Simulation summary

| compound | space group | case | functional | remark | result | experiment |
|---|---|---|---|---|---|---|
| P2Se3 | P21/c | - | HSE06+D3 | - | magnetic moment 0.00 μ_B/atom | - |
| Cs5LiFe2F12 | R-3m | - | r2SCAN+U | - | atomic volume 19.8 Å^3/atom | - |
| Rb3LiCd2F9 | P-3m1 | - | DFT-r2SCAN | - | μ_Cd 0.11 μB | - |
| monoclinic C2TaZr3 | C2/m | - | MACE-MPA-0 (machine-learned potential) | - | bulk modulus B 118 GPa | - |
| rhombohedral Ba3La4O9 | R3 | - | DFT-HSE06 | - | theoretical E_gap 4.46 eV | - |
| rhombohedral Ba3CdO6Ru | R-3c | - | DFT-r2SCAN | - | in-plane (ab) electron effective mass 3.4 m₀; me*[001] 1.1 m₀ | - |
| a-Ta0.37Hf0.35Ge0.22W0.06O2.245 | - | - | r2SCAN+rVV10 | a learned potential made the glass | ion-clamped dielectric constant 3.86; total static dielectric constant 15.8 | - |
| monoclinic NiO12Ru2Sr6 | C2/m | - | DFT-HSE06 | - | theoretical E_gap 2.22 eV | - |
| orthorhombic Ac2CO5 | Cmcm | - | r2SCAN shifted to the HSE06 gap | - | RI at 589 nm (along a) 1.80; refractive index nb at 589 nm 1.88; refractive index nc at 589 nm 1.86 | - |
| single-layer WSe2/Sc(0001) interface | - | - | r2SCAN+rVV10 | - | unrelaxed separation energy per unit area 2.003 J m-2; interlayer distance 1.998 Å; contact work function 3.693 eV; change in vacuum level upon adsorption of the 2D material 0.316 eV | - |
| K2NiF5 | P4/mmm | - | r2SCAN+U | - | magnitude of the Ni quadrupole coupling constant 42.0 MHz; highest Ni NQR frequency 21.0 MHz | - |
| rhombohedral gallium telluride (GaTe) | R-3m | - | r2SCAN+rVV10 | - | shear modulus of elasticity 17.4 GPa; Young's modulus of elasticity 42.7 GPa; Poisson's ratio 0.23; ρ_calc 5.39 g/cm3; hydrostatic bulk modulus 23.2 GPa; universal anisotropy index A^U 1.7 | GaTe (C2/m): bulk modulus 36.1 GPa (high-pressure diffraction); GaTe (monoclinic, C2/m): density 5.44 g/cm³ |
| scheelite-type CsRuO4 | I41/a | - | DFT-r2SCAN | - | average electron effective mass 6.90 m₀ | - |
| triclinic BiIn2MnS6 | P-1 | - | DFT-r2SCAN | - | elastic modulus c45 1.6 GPa; elastic modulus c46 2.4 GPa; elastic modulus c56 -1.4 GPa | - |
| orthorhombic BiCu3S2Te2 | Cmm2 | - | DFT-PBEsol | - | min. optical phonon freq. at Γ (imag. as negative) -48.48 cm-1 | - |
| amorphous Al71B20Si9 oxide | - | - | r2SCAN with HSE06's shift | a learned potential made the glass | theoretical Tauc gap 6.094 eV; optical constant n at 633 nm 1.615 | - |
| orthorhombic Ir2MgO6Pd | Cmmm | - | DFT-r2SCAN | - | plasma energy 1.85 eV; RMS Fermi velocity 1.86 ×10⁵ m/s; ρ0 × λ 29.8 ×10⁻¹⁶ Ω m²; smallest principal plasma frequency 1.31 eV; largest principal value of ωp 2.22 eV; ρλ product along the best axis 22.6 ×10⁻¹⁶ Ω m² | - |
| tetragonal NiPt4Rh5 | P4/mmm | - | DFT-r2SCAN | - | mean Bader basin volume V_Bader of Ni 10.2 Å³; mean Bader basin volume V_Bader of Rh 13.7 Å³; mean Bader basin volume V_Bader of Pt 15.6 Å³ | - |
| monoclinic AlAs3Ga4N2 | C2 | - | PET-OMAD-S (machine-learned potential) | - | min. optical phonon freq. at Γ (imag. as negative) 103.1 cm-1 | - |
| monoclinic MnO6PbSr2 | P2_1/c | - | r2SCAN+U | - | n(O 2p) per atom summed over filled states 5.1; centroid of the occupied O 2p PDOS (E_VBM = 0) -1.65 eV | - |
| triclinic C18H54B2P2Si4 | P-1 | - | r2SCAN+rVV10 | - | average electron effective mass 0.77 m₀ | - |
| rhombohedral ordered CaTe0.25Se0.75 | R-3m | - | r2SCAN+rVV10 | - | ρ_calc 4.00 g/cm3; signed distance to the hull of all other phases (positive above) 15 meV/atom; cohesive energy Ec 4.65 eV atom⁻¹ | - |
| Cu3Al | R-3m | - | DFT-r2SCAN | - | n(Cu 3d) per atom summed over filled states 9.8; copper 3d band centre (filled states only, Fermi level at zero) -3.33 eV; n(Al 3p) per atom summed over filled states 2.8; aluminum 3p band centre (filled states only, Fermi level at zero) -4.26 eV | - |
| orthorhombic MgNiPt2 | Cmmm | - | DFT-HSE06 | - | min. optical phonon freq. at Γ (imag. as negative) 63.10 cm-1 | - |
| Cs2SrCaI6 | Fm-3m | - | DFT-HSE06 | - | theoretical minimum vertical gap between the valence and conduction bands 4.73 eV; theoretical Eg (with SOC) 4.50 eV; theoretical spin-orbit-corrected direct band-gap energy 4.50 eV | - |
| SnGeTe2 | R-3m | (0001) surface, ending in half a plane of Sn over Te, from the bulk band edges | r2SCAN+rVV10 | - | valence band maximum below the vacuum level 3.99 eV | - |
| tetragonal AlRu2Ti3 | P4/mmm | - | DFT-r2SCAN | - | DOS near EF (about ±0.2 eV) 0.645 states/eV per atom; G_VRH 84.96 GPa; E_VRH 220.4 GPa; elastic stiffness coefficient c11 321.6 GPa; elastic stiffness coefficient c12 98.87 GPa; elastic stiffness coefficient c13 147.9 GPa | - |
| trigonal Al2Mg2S5 | P-3m1 | T = 600 K | r2SCAN+rVV10 | - | phonon frequency below which 50% of the heat is carried for a grain size of 100 nm 113 cm-1; phonon frequency below which 90% of the heat is carried for a grain size of 100 nm 203 cm-1 | - |
| tetragonal Ru4Si3Zn | P4/mmm | - | DFT-r2SCAN | - | bulk modulus B 264 GPa | - |
| rhombohedral Ca3O6Se | R-3 | - | WC | - | Debye temperature from elastic constants 524.9 K | - |
| tetragonal Ag5Ti2 | I4/mmm | uniaxial strain ∥ [100]: -1.5% | EAM (force field) | - | energy difference ΔE with respect to the unstrained lattice 1.145 meV/atom; σ (uniaxial, tension positive) -1.427 GPa | - |
| monoclinic CeO6PaSr2 | P2_1/c | - | DFT-r2SCAN | - | energy above the hull (EAH) 0.0 meV/atom; cohesive energy Ec 6.68 eV atom⁻¹; ρ_calc 6.52 g/cm3; E_form (SOC) -3.590 eV atom⁻¹ | - |